{"compound": "CsCl4", "space_group": "P2_1/c", "method": "r²SCAN with spin–orbit coupling", "spin-orbit-induced spin splitting in the valence band [meV]": 0.00, "k-linear spin-splitting coefficient of the valence band [eV Å]": 0.00, "spin-splitting energy ΔE (CB) [meV]": 0.00, "spin-splitting strength α in the conduction band [eV Å]": 0.00}
{"compound": "Sc4N2O3", "space_group": "C2/m", "method": "DSH+SOC", "calculated minimum direct energy gap [eV]": 3.918}
{"compound": "SmPdSn", "space_group": "Pnma", "method": "r2SCAN", "⟨ε2^inter⟩ (800–2500 nm)": 21}
{"compound": "Y5Ni2As", "space_group": "Fmmm", "system": "neutral Y vacancy (VY) (3-fold site), 32-atom host supercell", "method": "PBEsol", "DOS near EF (about ±0.4 eV) [states/eV per atom]": 0.891}
{"compound": "Y3NiGa2Al3", "space_group": "P-62m", "method": "r2SCAN", "Y 4d electron count per atom (filled states)": 2.1, "occupied Y 4d band center relative to the Fermi level [eV]": -2.21, "Ni 3d electron count per atom (filled states)": 8.9, "occupied Ni 3d band center relative to the Fermi level [eV]": -2.11, "Ga 4s electron count per atom (filled states)": 1.1, "occupied Ga 4s band center relative to the Fermi level [eV]": -6.66}
{"compound": "Rb4Cu3PuCl12", "space_group": "Fmmm", "method": "r²SCAN+U+rVV10", "Pu atomic magnetic moment μ(Pu) [Bohr magnetons]": 4.12}
{"compound": "SrGeBi", "space_group": "Cmcm", "method": "r²SCAN+rVV10", "maximum ρλ over the transport axes [×10⁻¹⁶ Ω m²]": 41.7}
{"compound": "Li6Sb2S7", "space_group": "C2/m", "method": "r2SCAN", "percentage of solar radiation absorbed by an opaque slab [%]": 74, "fraction of daylight transmitted by a 10-nm-thick film [%]": 67, "width of the photon-energy range with hyperbolic dispersion [eV]": 0.17, "⟨ε2^inter⟩ (800–2500 nm)": 6.3}
{"compound": "Ca2Ni3PtAs4", "space_group": "P-4m2", "method": "r2SCAN", "real part of the dielectric constant at a wavelength of 633 nm": -6.6, "Im(ε) at 633 nm": 11}
{"compound": "Ba3Fe2O7", "space_group": "I4/mmm", "method": "r²SCAN+U", "mass per unit volume [g/cm^3]": 6.31, "signed distance to the hull of all other phases (positive above) [meV atom⁻¹]": 19, "total density of states (TDOS) at EF [per eV per atom]": 0.18}
{"compound": "Fe(C4H4N8)(SCN)2·2H2O", "space_group": "P-1", "method": "r²SCAN+rVV10", "electron effective mass [m0]": 6.10}
{"compound": "Nb3Mo7", "space_group": "C2/m", "method": "r2SCAN", "plasma energy ħω_p [eV]": 7.19, "vF,rms [×10⁵ m/s]": 8.12, "interconnect figure of merit ρλ [×10⁻¹⁶ Ω m²]": 8.15, "lowest plasma frequency ωp [eV]": 6.99, "maximum Drude plasma frequency [eV]": 7.39, "ρ0λ along the best axis [×10⁻¹⁶ Ω m²]": 7.81}
{"compound": "MgH2OCl2", "space_group": "Pnma", "system": "Se substituting for Cl (4-fold site), 12.5% Se", "method": "r2SCAN", "lattice constant a [Å]": 9.003, "unit-cell edge length b [Å]": 3.537, "lattice parameter c [Å]": 11.57, "mean dopant–neighbour distance over the 2 closest atoms [Å]": 2.314, "relative change in mean atomic volume [%]": 1.363}
{"compound": "Pd2Pt3Ga2", "space_group": "C2/m", "method": "r2SCAN", "average Bader charge of Pd [e]": -0.14, "average Bader charge of Pt [e]": -0.46, "average Bader charge of Ga [e]": 0.83}
{"compound": "Al2NP", "space_group": "P3m1", "system": "+1.6% biaxial strain in the (11-20) plane", "method": "GAM", "lowest Γ-point phonon frequency excluding acoustic modes (imaginary reported as negative) [cm-1]": 162.4}
{"compound": "Zn(OH)F", "space_group": "Pnma", "system": "holes", "method": "HSE06 with spin–orbit coupling", "S (900 K, doping 1e+18 cm⁻³) [uV/K]": 770, "S (900 K, doping 1e+19 cm⁻³) [uV/K]": 572, "S (900 K, doping 1e+20 cm⁻³) [uV/K]": 374, "S (900 K, doping 1e+21 cm⁻³) [uV/K]": 180}
{"compound": "fcc elemental silver", "system": "diffusion of Ag-site Zn via Ag vacancies", "method": "r2SCAN", "energy barrier for three-dimensional migration [eV]": 0.50, "maximum saddle-point energy of jumps in which the solute moves [eV]": 0.37, "diffusion activation energy [eV]": 1.32, "formation energy ΔEf per vacancy [eV]": 0.86, "impurity-vacancy binding energy (positive for attraction) [eV]": 0.04, "measured": "Ag (Fm-3m): activation energy of diffusion 41.7 kcal/mol (for Zn)"}
{"compound": "CaMgCuGa", "space_group": "C2/m", "method": "r2SCAN", "N(EF) [per eV per atom]": 0.35}
{"compound": "Ti2InN", "space_group": "R3m", "method": "PBEsol", "basal-plane ρλ [10⁻¹⁶ Ω m²]": 15.14, "c-axis resistivity scaling figure of merit (ρ0λ) [10⁻¹⁶ Ω m²]": 20.66, "total-energy difference E − E_P63/mmc [meV atom⁻¹]": 24.24}
{"compound": "Cs2ScI5", "space_group": "I4mm", "method": "r²SCAN+rVV10", "in-plane (ab) electron effective mass [m0]": 2.3}
{"compound": "Cd4P2I3", "space_group": "Pbca", "method": "r2SCAN", "lattice constant a [Å]": 12.710, "unit-cell edge length b [Å]": 13.050, "lattice parameter c [Å]": 12.805, "measured": "a = 12.654, b = 12.89, c = 12.725 Å (diffraction, on the paper's own axes)"}
{"compound": "RaNpO3", "space_group": "Imma", "method": "r²SCAN+U", "net magnetization [μB/atom]": 0.00}
{"compound": "PbZrPI", "space_group": "R3m", "method": "r2SCAN", "DOS near EF (about ±0.2 eV) [states/eV per atom]": 0.610, "Fermi velocity averaged over the Fermi surface [10⁵ m/s]": 2.437}
{"compound": "Ag6Zn5Al", "space_group": "Cmmm", "method": "r2SCAN", "elastic constant C44 [GPa]": 67.2, "elastic constant C55 [GPa]": 67.6, "elastic constant C66 [GPa]": 9.5}